r2SCAN+rVV10 gives SrBaAs in P3m1, trigonal a volume of 48.5 Å³/atom.
r2SCAN meta-GGA predicts that In₂AuSc in I4/mmm, tetragonal has a volume of 21.0 Å³/atom.
r2SCAN meta-GGA gives Ir₂TaMg in Pmmm, orthorhombic a volume of 15.5 Å³/atom.
SG4 predicts that Sn₄AgPd₁₅ in P4/mmm, tetragonal has a volume of 15.5 Å³/atom.
r2SCAN meta-GGA predicts that iron(II,III) sulfide in P1̄, triclinic has a volume of 18.1 Å³/atom. In experiments on Fe3S4 (R-3m), the volume is 17.13 Å³/atom (diffraction).
r2SCAN meta-GGA predicts that Al₃Ca₂Ge in R3̄m, rhombohedral has a volume of 20.7 Å³/atom.
OFR2 predicts that InGeP in R3m has a volume of 22.4 Å³/atom.
r2SCAN meta-GGA gives Ni₃Co₅Nb₄ in Pm, monoclinic a volume of 12.5 Å³/atom.